Q: What does hybrid DFT (HSE06) give for Na₂Sb₂B₂O₇ (P-3m1, No. 164)?
A: The calculated electronic band gap is 3.50 eV.

Q: What does r2SCAN+rVV10 give for KSi₂P₃ (C2/c, No. 15)?
A: The magnetic moment per atom is 0.00 μB/atom.

Task: estimate the vdW-DF3-opt2 result for NbAs (I41md).
Answer: heat of formation -0.71 eV atom⁻¹

Q: What does PET-OMat-S (machine-learned potential) give for half-Heusler TiPtSn (F-43m)?
A: The volume per atom is 20.2 Å³ per atom.
In experiments on it, the volume is 19.48 Å³/atom (diffraction).